Task: estimate the PBE result for CaPd₂In (Fm3̄m).
Answer: mean atomic volume 19.6 Å3/atom

Task: estimate the rSCAN result for monocalcium silicate (R3̄c).
Answer: mean atomic volume 13.6 Å3/atom
When CaSiO3 (P-1) is measured, the volume is 12.56 Å³/atom (diffraction).